Researchers measured Fe(OH)2 (P-3m1, 5 atoms per cell, 300 K, neutron powder diffraction) and found that its unit cell volume is 42.48 Å³. When SrGe2B2O8 (Pnma, 52 atoms per cell, 293 K, diffraction) is measured, the unit cell volume is 613.1 Å³. When ZrH7CN4F5 (Pnma, 72 atoms per cell, 200 K, diffraction) is measured, the unit cell volume is 732.3 Å³. When CaCd2 (MgZn2 type, P63/mmc, Z = 4) is measured, the unit cell volume is 299.9 Å³. Researchers measured CeMg3 (cubic BiF3-type, Fm-3m, 16 atoms per cell, single crystal, powder X-ray diffraction) and found that its unit cell volume is 408.8 Å³. When CsNbN2 (Fd-3m, Z = 8, single crystal, single-crystal X-ray diffraction) is measured, the unit cell volume is 667.6 Å³. When Ba2TeO (P4/nmm, 8 atoms per cell, single crystal, 200 K, single-crystal X-ray diffraction) is measured, the unit cell volume is 252 Å³. When Ti3O (P-31c, Z = 4, diffraction) is measured, the unit cell volume is 219.6 Å³. When CuAs7PS7Br (P21/c, Z = 4, 123 K, diffraction) is measured, the unit cell volume is 1747 Å³. Researchers measured Nd2Tl (P63/mmc, Z = 2, diffraction) and found that its unit cell volume is 179.9 Å³. When KAl2P2H5O11 (P212121, 84 atoms per cell, diffraction) is measured, the unit cell volume is 873.7 Å³. Researchers measured Ba3B6H2O13 (Pc, Z = 2, 298 K, diffraction) and found that its unit cell volume is 554.5 Å³.